Simulation summary

Calculations on tetragonal CaLaRu2Sn2 (#99) (+1.5% biaxial strain in the (001) plane) with MACE-MPA-0 (machine-learned potential) yield a softest optical mode frequency at q = 0 (negative if unstable) of 71.97 cm-1.
With r2SCAN meta-GGA, we obtain for monoclinic O2ScSeY (#11) (at 300 K) a lattice contribution to the thermal conductivity along a within one grain of size 100 nm of 3.1 W/mK, a single-grain lattice thermal conductivity κl (b axis, 100 nm grain) of 7.7 W/mK and a phonon thermal conductivity in the c direction inside one 100 nm grain of 4.5 W/mK.
Calculations on rhombohedral HPaS2 (#160) with r2SCAN+rVV10 yield an E_above_hull of 11 meV/atom, an atomisation energy per atom of 5.28 eV atom⁻¹, a ρ of 6.29 g/cm³ and a formation enthalpy with spin-orbit coupling of -1.462 eV atom⁻¹.
Calculations on NbIr (P4/mmm) (-1.5% uniaxial strain along [100]) with HSE06 hybrid DFT yield an average volume per atom of 15 Å^3/atom. When unstrained NbIr (P4/mmm) is measured, the volume is 15.66 Å³/atom (diffraction).
With r2SCAN meta-GGA, we obtain for Hf3AlN (Cmcm) an unscreened plasma energy ħω_pl of 3.9 eV, an rms Fermi velocity of 0.46 ×10⁶ m/s, a density of states at the Fermi level for both spins of 0.47 per eV per atom, an EPC constant λ of 0.39, a λtr of 0.43 and a phonon energy at which the cumulative transport electron-phonon coupling reaches half its total of 15 meV.
With r2SCAN shifted to the HSE06 gap, we obtain for monoclinic Cu2Na2NpSe4 (#12) a long-wavelength index of refraction of 2.68, an optical dielectric constant of 7.19, a refractive index n (λ = 589 nm) of 3.18, a long-wavelength Δn of 0.391, a birefringence at a wavelength of 589 nm of 0.912 and a direct optical absorption onset E_onset at 1 μm⁻¹ of 1.34 eV.
With r2SCAN meta-GGA, we obtain for rhombohedral Cd2IKO6 (#146) a mn* parallel to the (001) plane of 0.34 m_e and an electron effective mass along [001] of 0.36 m_e.
With HSE06+BSE, we obtain for rhombohedral Na2O6TeTi (#146) (-2.4% biaxial strain in the (0001) plane) a lowest direct exciton binding energy of 1.027 eV, a lowest bright exciton energy of 3.760 eV and a 589 nm refractive index with excitonic contributions included of 2.021.